Simulation summary

crystal & space group & system & measured & theory & remark & result \\
\hline
RhPdO$_{2}$ & R$\bar{3}$m & - & - & GGA-PBE & - & formation enthalpy -0.56 eV/atom \\
Al & Fm-3m & +0.75% biaxial strain in the (001) plane & unstrained Al (Fm-3m): volume 16.41 Å³/atom (diffraction) & PET-MAD-S 1.6 (machine-learned potential) & - & average volume per atom 16.0 A^3/atom \\
K2Ni2(TeO3)3 & R3m & - & - & r2SCAN+U & - & volumetric mass density 4.76 g/cm3; signed distance to the hull of all other phases (positive above) 42 meV per atom \\
Au$_{2}$LaBaSb$_{2}$ & P$\bar{6}$m2 & - & - & GGA-PBEsol & - & average volume per atom 28.1 A^3/atom \\
MnMg$_{2}$P$_{2}$ & Fdd2 & - & - & r²SCAN & - & average volume per atom 20.9 A^3/atom \\
Ir$_{3}$ZrB$_{2}$ & P6/mmm & - & - & r²SCAN & - & formation enthalpy -0.65 eV/atom \\
Ta5Nb & Pmm2 & - & - & GGA-PBE & doubtful: it includes the strain energy of another functional's geometry & formation enthalpy 0.23 eV/atom \\
skutterudite nickel triphosphide & - & - & - & r²SCAN & - & α$_{V}$/3 at room temperature (r2SCAN, full QHA) 8.5 ppm/K; proportion of the positive part of the thermal expansion coefficient α at room temperature cancelled by phonons with Grüneisen parameter γ < 0, from the r2SCAN functional 0.0 % \\
BaCeRh2P2 & P-3m1 & - & - & GGA-PBE & - & formation enthalpy -1.08 eV/atom \\
Fe$_{4}$YB & P6/mmm & - & - & r²SCAN & - & volumetric mass density 6.82 g/cm3; E$_{coh}$ 4.99 eV/atom; DOS(E$_{F}$) 0.39 per eV per atom \\
ordered Ga$_{0.5}$Al$_{0.5}$N & Pmm2 & - & - & HSE & - & calculated minimum vertical gap between the valence and conduction bands 3.90 eV; volumetric mass density 4.76 g/cm3; signed distance to the hull of all other phases (positive above) 21 meV per atom \\
Ru$_{2}$LaP$_{2}$ & I4/mmm & - & - & r²SCAN & - & volumetric mass density 7.48 g/cm3; DOS(E$_{F}$) 0.55 per eV per atom \\
Al$_{2}$Ga$_{2}$Sm & I4/mmm & - & - & r²SCAN & - & average volume per atom 19.2 A^3/atom \\
AlZr$_{3}$N & Cmcm & - & - & rev-vdW-DF2 & - & total magnetic moment per atom 0.00 μB/atom \\
ordered ScSbS$_{1.5}$Te$_{1.5}$ & Cm & two-dimensional crystal, 2-layer & - & PBE+D3(BJ) & - & cleaving energy 0.38 J m⁻² \\
HfTi3Sn2 & P-6m2 & - & - & r²SCAN & - & average volume per atom 19.0 A^3/atom \\
antifluorite Li2S & Fm-3m & - & - & HSE06@PBE & - & calculated band-gap energy 4.30 eV \\
As$_{2}$O$_{2}$Cl$_{6}$ & C2/m & - & - & r2SCAN+rVV10 & - & volumetric mass density 2.66 g/cm3; signed distance to the hull of all other phases (positive above) 20 meV per atom; E$_{coh}$ 2.79 eV/atom \\
half-Heusler RhTiSb & - & - & - & DFT-LDA & - & compression modulus 167 GPa \\
NiCo$_{3}$Si$_{8}$ & Pm$\bar{3}$m & - & - & GGA-PBE & doubtful & CoSi$_{2}$–NiSi$_{2}$ mixing energy (Fm$\bar{3}$m endmembers as reference) -21.65 meV per atom \\
half-Heusler lithium magnesium nitride & - & - & - & rev-vdW-DF2 & - & average volume per atom 10.3 A^3/atom \\
AlSc$_{3}$Cl$_{3}$ & Pm$\bar{3}$m & - & - & r2SCAN+rVV10 & - & calculated band-gap energy 0.00 eV \\
ZnSi$_{4}$P$_{4}$Br$_{2}$ & R$\bar{3}$m & - & - & r2SCAN+rVV10 & - & volumetric mass density 3.21 g/cm3; signed distance to the hull of all other phases (positive above) 39 meV per atom; E$_{coh}$ 3.84 eV/atom \\
In2AlN3 & P-3m1 & - & - & GW (G0W0 from PBEsol) & - & calculated E$_{g}$ (direct) 1.918 eV \\